First-principles data

| formula | symmetry | case | measured | theory | remark | result |
|---|---|---|---|---|---|---|
| CsLaS2 | P63/mmc | - | - | GGA-PBEsol | - | softest optical mode frequency at q = 0 (negative if unstable) 36.61 cm-1 |
| ScAgS2 | C2, No. 5 | - | - | rVV10 | doubtful: it includes the strain energy of another functional's geometry | ΔEf -1.33 eV/atom |
| Cu5Sc5O13 | P1, No. 1 | - | - | r²SCAN | - | calculated minimum direct band gap 0.37 eV |
| Sc2Cu2Al | P4/mbm | - | - | r²SCAN | - | ΔEf -0.38 eV/atom |
| Tl5SrTiVS8 | P2_1, No. 4 | - | - | r²SCAN+rVV10 | - | mean atomic volume 26.8 Å^3/atom |
| Rb2CoSe2 | Ibam, No. 72 | - | - | r²SCAN+rVV10 | - | average on-site IFC (Rb) 31 N/m; average on-site IFC (Co) 109 N/m; average on-site IFC (Se) 83 N/m |
| Mg3Nb6O11 | P-3m1, No. 164 | at 600 K | - | r²SCAN | - | median phonon mean free path for heat conduction 46 nm; median vg of heat-carrying phonons 4.0 km/s; median relaxation time of heat-carrying phonons 10 ps |
| Pr2SiO4Te | Pbcm, No. 57 | at 300 K | - | r²SCAN | - | cutoff frequency for 50% of the phonon heat transport in 100 nm grains 69 cm-1; cutoff frequency for 90% of the phonon heat transport in 100 nm grains 243 cm-1 |
| MoC | I4_1md, No. 109 | temperature: 300 | - | Boltzmann equation in r²SCAN | - | average relative linewidth ⟨Γ/ω⟩ at 300 K from the r2SCAN phonon Boltzmann equation 0.10 %; fraction of the phonon thermal conductivity carried by interband tunneling at 300 K (r2SCAN BTE) 0.00 % |
| Al4SiC4 | P6_3mc, No. 186 | +1% uniaxial strain along [1-100] | unstrained Al4SiC4 (hexagonal wurtzite-type Al4SiC4, P63mc): band gap = 2.5 eV (phase modulated spectroscopic ellipsometry) | GGA-PBEsol | - | calculated bandgap energy 0.96 eV |
| Nb2RuPtSn2 | I-42d, No. 122 | at 600 K | - | r²SCAN | - | median phonon mean free path for heat conduction 46 nm; median vg of heat-carrying phonons 2.5 km/s; median relaxation time of heat-carrying phonons 16 ps |
| Ta3Ru4Zn | P4/mmm, No. 123 | - | - | r²SCAN | - | L* value 78; a* coordinate in CIELAB color space 1; colour coordinate b* -3; chroma C* 3 |
| YF3(010)/SiC(110) (F-43m) | - | - | - | r²SCAN+rVV10 | - | interface separation energy 1.54 J/m^2; minimum interfacial distance 1.76 Å; interface dipole -1.44 eV |
| Sr(OH)2 | Pnma | - | - | r²SCAN | - | rigidity modulus 23.7 GPa; Young modulus 60.2 GPa; negative ratio of transverse to axial strain 0.27; volumetric mass density 3.47 g/cm^3; bulk modulus B 43.1 GPa; universal anisotropic index 0.54 |
| CoFeF4 | P2_1/c, No. 14 | - | - | r²SCAN+U | - | elastic constant C46 -23.9 GPa |
| dolomite-type CaCo(CO3)2 | - | - | - | r²SCAN+U | - | axial strain εa (%) at a volume strain of 1% 0.19; percent c-axis strain at 1% volumetric strain 0.62 |